Hf3Hg2B4 [P-3m1] by r2SCAN+rVV10 => theoretical bandgap energy 0.0 eV
Li2ZnVO4 [P-6m2], neutral V vacancy, 32-atom cell, from the pure elements by DFT-PBE => E_f 6.2 eV
KSbCl6 [R-3m] by r2SCAN+rVV10 => theoretical minimum direct band gap 1.62 eV
NaAg2 [Fd-3m], +1.5% biaxial strain in the (001) plane, other dimensions held by DFT-PBEsol => phonon-limited in-plane resistivity ρab at 300 K 5.790 uOhm cm, phonon contribution to the c-axis resistivity at 300 K 5.802 uOhm cm, total EPC strength λ 0.196, electron mean free path (EMFP) at 300 K 24.83 nm
SiGe [Pmna], -2% biaxial strain in the (001) plane by TASK => theoretical bandgap energy 0.7 eV [experimental value: Si0.5Ge0.5 (alloy, amorphous): optical gap = 1.45 eV (film, hydrogenated a-Si,Ge:H, about 50 at.% Ge, glow discharge, Tauc plot)]
Zr2CuSb3 [P-4m2] by DFT-r2SCAN => formation enthalpy -0.5 eV atom⁻¹
Fe3Co7 [Amm2], -2% biaxial strain in the (001) plane by DFT-PBEsol (remark: doubtful) => DOS spin polarization near EF -5.12 %, energy difference ΔE with respect to the unstrained lattice 9.888 meV atom⁻¹
KSrGeP2 [Fmmm] by DFT-r2SCAN => formation enthalpy -0.7 eV atom⁻¹
KEuPdO3 [C2/m] by the Hubbard-I limit (on PBEsol, with multiplets scaled to measurement) => charge transfer energy ΔCT from the occupied bands to the 4f shell 2.09 eV, Ln valence from DFT+Hubbard-I 3
Mn2B (dimanganese boride) [I4/mcm] by DFT-PBE => volume per atom 9 A^3/atom [experimental value: volume = 9.29 Å³/atom (diffraction)]
TiNi2Rh [P4/mmm] by DFT-r2SCAN => volume per atom 12 A^3/atom
ZnIn2S4 (zinc indium sulfide) [Fd-3m], on the lattice of NiIn2S4 by DFT-r2SCAN => theoretical bandgap energy 2.1 eV [experimental value: unstrained ZnIn2S4 (spinel, Fd-3m): band gap = 2.4 eV (80 K, photoluminescence and resonant Raman)]
YNp2CN2 [P4/nmm] by DFT-r2SCAN => formation enthalpy -1.2 eV atom⁻¹
ZnGa2P4 [C222_1] by DFT-r2SCAN => formation enthalpy -0.3 eV atom⁻¹
Na2TiNiH6 [P4/mmm] by r2SCAN+rVV10 => formation enthalpy -0.2 eV atom⁻¹
ScOsSi [Pnma] by DFT-r2SCAN => formation enthalpy -0.8 eV atom⁻¹
Rb2O [R-3m] by vdW-DF3-opt2 => formation enthalpy -1.1 eV atom⁻¹ [experimental value: Rb2O (Fm-3m): formation enthalpy = -78.9 kcal/mol (marked doubtful in source)]
RbIn2SbO6 [P1] by DFT-r2SCAN => E_compound − E_competing phases 32 meV atom⁻¹
TaO(PO4) [Cc] by DFT-r2SCAN => density 5.45 g/cm^3, E_compound − E_competing phases 20 meV atom⁻¹, cohesive energy per atom 6.44 eV atom⁻¹
half-Heusler hafnium nickel tin, +3.6% biaxial strain in the (001) plane by vdW-DF-cx (remark: doubtful: the gap is so narrow that the bands may be crossed or inverted) => theoretical smallest valence-to-conduction band gap at the same k-point 0.951 eV
InI (indium(I) iodide) [Cmcm] by DFT (LDA) => effective mass of electrons 0.16 m0
K4NdPt4 [I4/m] by DFT-r2SCAN => formation enthalpy -0.2 eV atom⁻¹
Al4As3Sb [Cm], +4.5% biaxial strain in the (010) plane by GFN1-xTB (tight binding) => energy difference ΔE with respect to the unstrained lattice 32.85 meV atom⁻¹, average in-plane normal stress (+ tensile, − compressive) 5.029 GPa
ε-gallium telluride, atomically thin sheet, 2 layers by DFT (LDA) => cleaving energy 0.2 J/m2